TiNiGe in P-62m, biaxial ε∥ = -1.6%, (10-10) plane by r2SCAN → c 3.639 Å, theoretical density 7.354 g/cc, average nearest-neighbor distance 2.438 Å, shortest Ni nearest-neighbour distance 2.355 Å, longest Ni bond length in the first coordination shell 2.944 Å, εzz (z normal to the (10-10) plane) 1.540 %; vs experimental value: unstrained TiNiGe (NiTiSi type, Pnma): density = 7.11 g/cm³ (293 K, X-ray density, X-ray diffraction)
AgCuF6 in R-3, +2.4% biaxial strain in the (11-20) plane by HSE06 → c 13.89 Å, theoretical density 4.414 g/cc, average nearest-neighbor distance 1.904 Å, shortest F nearest-neighbour distance 1.879 Å, longest F bond length in the first coordination shell 2.066 Å, εzz (z normal to the (11-20) plane) -0.741 %
Zn5SSe4 in R3m, +2.4% biaxial strain in the (11-20) plane by PBEsol → c 49.48 Å, theoretical density 5.008 g/cc, average nearest-neighbor distance 2.419 Å, shortest S nearest-neighbour distance 2.353 Å, longest S bond length in the first coordination shell 2.423 Å, εzz (z normal to the (11-20) plane) -1.673 %
MgMnCoPt in P-42m, biaxial ε∥ = -1%, (100) plane by r2SCAN → c 6.112 Å, theoretical density 9.835 g/cc, average nearest-neighbor distance 2.593 Å, shortest Mn nearest-neighbour distance 2.544 Å, longest Mn bond length in the first coordination shell 3.206 Å, εzz (z normal to the (100) plane) 1.478 %
C40 NbSi2, biaxial ε∥ = +1.5%, (10-10) plane by r2SCAN → c 6.674 Å, theoretical density 5.539 g/cc, average nearest-neighbor distance 2.605 Å, shortest Nb nearest-neighbour distance 2.638 Å, longest Nb bond length in the first coordination shell 2.863 Å, εzz (z normal to the (10-10) plane) -0.547 %; vs experimental value: unstrained NbSi2 (CrSi2 type (C40), P6222): a = 4.785, c = 6.576 Å (X-ray diffraction); unstrained NbSi2 (P6222): density = 5.69 g/cm³
KNaHfF6 in P312 by r2SCAN (remark: doubtful: two programs disagree under PBEsol) → c 5.393 Å
Mg2ZnN2 in I4/mmm, +1% axial strain in the [100] direction by r2SCAN → c 12.14 Å, theoretical density 3.950 g/cc, average nearest-neighbor distance 1.957 Å, shortest Zn nearest-neighbour distance 1.832 Å, longest Zn bond length in the first coordination shell 1.832 Å, mean ε_trans -0.077 %
Sr4Zn in I4/mmm, -1.2% biaxial strain in the (100) plane by r2SCAN → c 26.98 Å, theoretical density 3.159 g/cc, average nearest-neighbor distance 3.629 Å, shortest Zn nearest-neighbour distance 3.384 Å, longest Zn bond length in the first coordination shell 3.384 Å, εzz (z normal to the (100) plane) 0.293 %
Sn2GeSi in R-3m, biaxial ε∥ = +2.4%, (11-20) plane by r2SCAN → c 43.40 Å, theoretical density 4.846 g/cc, average nearest-neighbor distance 2.633 Å, shortest Sn nearest-neighbour distance 2.651 Å, longest Sn bond length in the first coordination shell 2.769 Å, εzz (z normal to the (11-20) plane) -1.457 %
CeCoGe3 in Fmm2 by r2SCAN → c 9.693 Å, theoretical density 7.773 g/cc, average nearest-neighbor distance 2.451 Å, mean Ge NN distance 2.300 Å
Ga4CO4 in I-4, +1.5% axial strain in the [110] direction by r2SCAN → c 4.607 Å, theoretical density 5.043 g/cc, average nearest-neighbor distance 1.885 Å, shortest O nearest-neighbour distance 1.877 Å, longest O bond length in the first coordination shell 1.922 Å, mean ε_trans -0.449 %
dolomite-type BaB2TiO6 by r2SCAN (remark: doubtful) → c 16.42 Å; vs experimental value: a = 5.026, c = 16.397 Å (single crystal, single-crystal X-ray diffraction)
Ga5N3As2 in R3m, -1% biaxial strain in the (10-10) plane by r2SCAN → c 43.33 Å, theoretical density 5.882 g/cc, average nearest-neighbor distance 2.058 Å, shortest N nearest-neighbour distance 1.921 Å, longest N bond length in the first coordination shell 2.107 Å, εzz (z normal to the (10-10) plane) 0.676 %